We ran HSE06 + SOC on free carriers (electrons) in GaInZnSe$_{3}$S [No. 1] and found that its S (600 K, doping 1e+18 cm⁻³) is -371 μV K⁻¹, its S (600 K, doping 1e+19 cm⁻³) is -185 μV K⁻¹ and its S (600 K, doping 1e+20 cm⁻³) is -60 μV K⁻¹.
When SrCaF4 [I41/amd] (at 300 K) is calculated with r²SCAN, the lattice thermal conductivity κ$_{L}$ in the a direction is 4.7 W/mK, the κ$_{lat}$ (b axis) is 4.7 W/mK and the lattice thermal conductivity along the c axis is 4.9 W/mK. Experimentally, SrCaF4 (alloy, Fm-3m) has a thermal conductivity of 3.38 W/(m K) (295 K).
When SnPt$_{6}$Y [No. 123] is calculated with r²SCAN, the ρ × λ (worst axis) is 17.5 ×10⁻¹⁶ Ω m².
When Ba4RhO6 [R-3c] is calculated with r²SCAN, the energy above the convex hull is 0.0 meV per atom, the cohesive energy is 5.17 eV atom⁻¹ and the ρ is 6.51 g/cm³.
When AlB$_{7}$P$_{8}$ [No. 156] is calculated with SOGGA11-X, the theoretical electronic band gap is 3.07 eV.
When a N-on-O substitution in pseudowollastonite-type barium germanate (8f site, fractional coordinates 0.11, 0.31, 0.75) is calculated with r2SCAN with HSE06 band edges (remark: further charges may be stable), the number of unpaired electrons per defect of charge +2 is 1, the number of unpaired electrons per defect of charge 0 is 1 and the number of unpaired electrons per defect of charge -1 is 0.00.
When MgRbBO$_{3}$ [No. 14] is calculated with r2SCAN+U, scaled to measurement, the r²SCAN+U emission energy E$_{em}$ of Mn²⁺ is 1.66 eV.
When SrMn2P2 [I4/mmm] is calculated with r2SCANh, the formation energy is -1.01 eV atom⁻¹.